Simulation summary

We ran PET-MAD-S 1.6 (machine-learned potential) on In4NP3 [Pmm2] and found that its average volume per atom is 22.7 Å³/atom.

We ran PET-MAD-S 1.6 (machine-learned potential) on Ti2CuAl [P2_1/m] and found that its average volume per atom is 15.2 Å³/atom.

When TbRu4Au [F-43m] is calculated with SevenNet-0 (machine-learned potential), the average volume per atom is 17.0 Å³/atom.

We ran r2SCAN on ZnS [P3m1] (+1% biaxial strain in the (10-10) plane) and found that its average volume per atom is 19.8 Å³/atom. As measured, unstrained ZnS (10-layer polytype, P63mc) has a volume of 19.76 Å³/atom (diffraction).

We ran r2SCAN+rVV10 on CoBr2 [I-42d] and found that its average volume per atom is 27.9 Å³/atom.

When ZrPd2Si2 [Cmc21] is calculated with r2SCAN, the average volume per atom is 15.8 Å³/atom.

We ran MACE-MPA-0 (machine-learned potential) on GaTeS [Cmcm] (at 4.5 GPa) and found that its average volume per atom is 22.3 Å³/atom.

We ran r2SCAN on Ba2Bi3 [C2/m] and found that its average volume per atom is 39.4 Å³/atom. In experiments on Ba2Bi3 (Immm), the volume is 38.43 Å³/atom (293 K, diffraction).

When NaAcSbH [P-6m2] (uniaxial strain ∥ [0001]: -1%) is calculated with PBEsol, the average volume per atom is 22.7 Å³/atom.

When Fe2V(PO4)3 [C2/c] is calculated with r2SCAN+U, the average volume per atom is 11.9 Å³/atom.

When Cs2TaOBr5 [I4mm] is calculated with LDA, the average volume per atom is 29.7 Å³/atom.

When Zn3FeO4 [P2_1] is calculated with r2SCAN+U, the average volume per atom is 11.9 Å³/atom.

When Cu3TaNbO8 [P1] is calculated with r2SCAN (remark: not the ground state), the average volume per atom is 11.5 Å³/atom.

We ran r2SCAN on LaPd2F11 [I4/mcm] and found that its average volume per atom is 14.8 Å³/atom.

When triclinic SmBO3 is calculated with r2SCAN, the average volume per atom is 11.8 Å³/atom. As measured, SmBO3 (P1) has a volume of 11.80 Å³/atom (diffraction).

We ran LDA on GaAlNP [R3m] and found that its average volume per atom is 15.2 Å³/atom.

We ran r2SCAN+rVV10 on Cs2NaYbI6 [Fm-3m] and found that its average volume per atom is 43.6 Å³/atom.

We ran r2SCAN on Sc5GaN6 [Cm] and found that its average volume per atom is 13.9 Å³/atom.

When In4AlP5 [Imm2] is calculated with PBEsol, the average volume per atom is 24.3 Å³/atom.

We ran SCAN on W4Nb3 [R-3m] and found that its average volume per atom is 16.5 Å³/atom.

When Ta5Mn4Ni [P4/mmm] (biaxially strained by +2% in the (001) plane) is calculated with MACE-MPA-0 (machine-learned potential), the average volume per atom is 14.6 Å³/atom.

When rock-salt GeSe is calculated with r2SCAN, the average volume per atom is 22.2 Å³/atom. As measured, GeSe (Pnma) has a volume of 22.57 Å³/atom (diffraction).

When ScPd2Cd [Fm-3m] is calculated with MS2, the average volume per atom is 17.0 Å³/atom.

We ran r2SCAN+rVV10 on Ba8P5I [I-4] and found that its average volume per atom is 34.2 Å³/atom.